Simulation summary

With r2SCAN meta-GGA, we obtain for SrAl3Ge2 (space group C2/m) a magnetic moment of 0.0 Bohr magnetons per atom.

Calculations on SrCu(SeO4)2 (space group P-1) with r2SCAN+U yield a magnetic moment of 0.1 Bohr magnetons per atom.

Calculations on Heusler Ni2ZrGa (space group Fm-3m) with r2SCAN meta-GGA yield a magnetic moment of 0.0 Bohr magnetons per atom.

With HISS, we obtain for Li2CoSnO4 (space group P2/m) a magnetic moment of 0.4 Bohr magnetons per atom.

Calculations on RaLuFe4O7 (space group P1) with r2SCAN+U yield a magnetic moment of 0.0 Bohr magnetons per atom.

With r2SCAN meta-GGA, we obtain for FeCoPd2 (space group Cm) a magnetic moment of 1.4 Bohr magnetons per atom.

Calculations on HfZr2VN4 (space group C2) (FM state) with DFT (PBEsol) yield a magnetic moment of 0.1 Bohr magnetons per atom.

Calculations on YTa3O6 (space group C2/m) with r2SCAN meta-GGA yield a magnetic moment of 0.0 Bohr magnetons per atom.

Calculations on LiFeF6 (space group P312) (on the lattice of LiRuF6) with DD-PBE0 yield a magnetic moment of 0.4 Bohr magnetons per atom.

Calculations on Mn2FeIr2CoGa2 (space group P-4m2) with HSE06 hybrid DFT yield a magnetic moment of 1.6 Bohr magnetons per atom.

Calculations on Sr4TiN4 (space group P-1) with r2SCAN+rVV10 yield a magnetic moment of 0.0 Bohr magnetons per atom.

With TASK, we obtain for V2Cu3Ni3 (space group Pmmm) (+2.4% axial strain in the [010] direction) a magnetic moment of 0.7 Bohr magnetons per atom.

Calculations on Nb2SiC (space group P6_3/mmc) with r2SCAN meta-GGA yield a magnetic moment of 0.0 Bohr magnetons per atom.

With r2SCAN meta-GGA, we obtain for CsCrS2O8 (space group P-3) a magnetic moment of 0.2 Bohr magnetons per atom. In the lab, it shows a saturation moment per atom of 0.25 μB (powder, 1.8 K, magnetisation against field).

With r2SCAN meta-GGA, we obtain for BaZnOSe (space group Cmcm) a magnetic moment of 0.0 Bohr magnetons per atom.

Calculations on Tl2MnI2Br2 (space group C2/m) with r2SCAN+U+rVV10 yield a magnetic moment of 0.0 Bohr magnetons per atom.